{"formula": "Tl2SrPuCl8", "sg": "P2/m", "xc": "r2SCAN+rVV10", "energy separation to the next valence band of the same spin [eV]": 0.25}
{"formula": "PdSe2", "sg": "Pa-3", "case": "+1.5% biaxial strain in the (001) plane", "xc": "PET-OMAD-S (machine-learned potential)", "E_strained − E_unstrained [meV atom⁻¹]": 2.270, "mean biaxial stress (tension positive) [GPa]": 1.344}
{"formula": "Fe3Co7", "sg": "C2/m", "case": "(010) slab", "xc": "DFT-r2SCAN", "work function Φ [eV]": 4.8}
{"formula": "TbCr4Al8", "sg": "I4/mmm", "xc": "DFT-r2SCAN", "main component V_zz of the EFG tensor at Cr [×10²¹ V/m²]": -3.17, "quadrupole asymmetry parameter for chromium": 0.27, "magnitude of e²qQ/h at the Cr site [MHz]": 11.5, "highest zero-field quadrupole resonance frequency of the Cr nuclei [MHz]": 5.81}
{"formula": "ScRh2Ge", "sg": "P4/mmm", "xc": "DFT-r2SCAN", "3d orbital population per Sc atom (occupied states)": 1.8, "centre of gravity of the occupied Sc 3d states with respect to the Fermi energy [eV]": -3.43, "4d orbital population per Rh atom (occupied states)": 8.4, "centre of gravity of the occupied Rh 4d states with respect to the Fermi energy [eV]": -3.19, "4s orbital population per Ge atom (occupied states)": 1.4, "centre of gravity of the occupied Ge 4s states with respect to the Fermi energy [eV]": -9.77}
{"formula": "glassy Si36H35N29 (2.274 g/cm3)", "xc": "r2SCAN+rVV10", "remark": "a learned potential made the glass", "Cahill-Pohl lower limit to the thermal conductivity at 300 K [W/mK]": 1.4, "Cahill–Pohl κ_min in the high-temperature limit [W/mK]": 1.8, "longitudinal sound speed c_L [km s⁻¹]": 7.50, "transverse speed of sound [km s⁻¹]": 4.20}
{"formula": "C9H13Cl2N3O4PtS", "sg": "P-1", "xc": "r2SCAN with spin–orbit coupling", "r2SCAN E_g w/ SOC [eV]": 1.63}
{"formula": "CrSnSe3", "sg": "R-3", "xc": "DFT-r2SCAN", "second-order elastic constant C15 [GPa]": 0.0}
{"formula": "Ti4MnRu5", "sg": "P4/mmm", "xc": "DFT-r2SCAN", "average Bader volume of Ti [Å³]": 9.0, "average Bader volume of Mn [Å³]": 11.0, "average Bader volume of Ru [Å³]": 19.2}
{"formula": "Ni2Cu3Al", "sg": "Cmmm", "xc": "DFT-r2SCAN", "bare Drude plasma energy [eV]": 5.72, "lowest unscreened intraband plasma energy over electric-field directions [eV]": 4.54, "lowest plasmon energy [eV]": 11.30, "plasmonic figure of merit −ε′/ε″ at 633 nm": 0.35, "solar absorptance at zero transmittance [%]": 34, "luminous transmittance of a 10 nm thick film [%]": 25}
{"formula": "Ba2MgSe3", "sg": "Pnma", "case": "at T = 600 K", "xc": "r2SCAN+rVV10", "lattice contribution to the thermal conductivity along a within one grain of size 100 nm [W/mK]": 0.75, "lattice contribution to the thermal conductivity along b within one grain of size 100 nm [W/mK]": 1.1, "c-axis lattice thermal conductivity of a single 100 nm grain [W/mK]": 0.59}
{"formula": "LaIr2Ge2", "sg": "I4/mmm", "xc": "DFT-r2SCAN", "ratio of absorption cross-section to particle volume for a small sphere suspended in water at wavelengths of 400 to 700 nm [μm²/μm³]": 13, "ratio of absorption cross-section to particle volume for a small sphere suspended in water at wavelengths of 700 to 1350 nm [μm²/μm³]": 6.7}
{"formula": "LaWBO6", "sg": "P21", "xc": "DFT-r2SCAN", "second-order elastic constant C44 [GPa]": 29.0, "second-order elastic constant C55 [GPa]": 34.5, "second-order elastic constant C66 [GPa]": 60.9, "second-order elastic constant C15 [GPa]": -8.5, "second-order elastic constant C25 [GPa]": -14.9, "second-order elastic constant C35 [GPa]": 10.4}
{"formula": "CsK2TiF6", "sg": "P21/c", "xc": "r2SCAN+U", "net magnetic moment μ [μB per atom]": 0.1}
{"formula": "α-quartz-type GaAsO4", "sg": "P3121", "xc": "DFT (LDA)", "shear modulus of a randomly oriented polycrystal [GPa]": 19.8, "isotropic Young's modulus [GPa]": 50.5, "isotropic Poisson ratio ν": 0.276, "single-crystal elastic constant C11 [GPa]": 51.3, "single-crystal elastic constant C12 [GPa]": 24.7, "single-crystal elastic constant C13 [GPa]": 24.4, "lab value": "C11 = 59.32 GPa (single crystal, Brillouin spectroscopy), C12 = 21.1 GPa (single crystal, Brillouin spectroscopy)"}
{"formula": "YIrGe2", "sg": "Cmcm", "case": "at 3 GPa", "xc": "DFT-r2SCAN", "DOS near E_F (about ±0.2 eV) [states/eV per atom]": 0.392}
{"formula": "BaY2Zr6N9", "sg": "C2/m", "xc": "DFT-r2SCAN", "G [GPa]": 137, "E [GPa]": 336}
{"formula": "V4AuGaC2", "sg": "P-6m2", "xc": "DFT-r2SCAN", "median phonon energy weighted by contribution to the resistivity at 77 K [meV]": 16}
{"formula": "Ba2ScMg2Bi4", "sg": "C2/m", "xc": "r2SCAN+rVV10", "remark": "metallic, and in good metals electrons carry most of the heat", "B/G": 1.81, "speed of longitudinal sound waves [km s⁻¹]": 3.11, "speed of sound (transverse waves) [km s⁻¹]": 1.76, "average acoustic velocity [km s⁻¹]": 1.95, "Debye temperature θ_D [K]": 182, "lower limit of lattice thermal conductivity [W/mK]": 0.36}
{"formula": "NaBH4", "sg": "P42/nmc", "case": "Si on B's site, in equilibrium with the phases into which the crystal would decompose", "xc": "r2SCAN with HSE06 band edges", "remark": "further charges may be stable", "formation energy at the VBM for charge state +1 [eV]": -2.13, "formation energy at the VBM for charge state 0 [eV]": 3.03, "formation energy at the VBM for charge state -1 [eV]": 8.18}
{"formula": "Ta2VMnCo2", "sg": "C2/m", "xc": "DFT-r2SCAN", "remark": "doubtful", "frequency of the lowest Γ-point optical mode (negative values denote imaginary frequencies) [1/cm]": 116.2}
{"formula": "ZrPd4Zn3", "sg": "R-3m", "xc": "DFT-r2SCAN", "optical dielectric constant (real part, 633 nm)": 2.0, "absorptive part ε_2 of the complex permittivity for 633 nm light": 15}
{"formula": "gallium nitride", "case": "complex of a Zn-for-Ga substitution and a Ga interstitial", "xc": "DFT-HSE06", "remark": "Zn_Ga–Ga_i(0) has rearranged away from the named sites", "total magnetic moment in charge state 0 [Bohr magnetons]": 0}
{"formula": "Pd6GaBi", "sg": "P4/mmm", "xc": "DFT-HSE06", "calculated band gap [eV]": 0.0}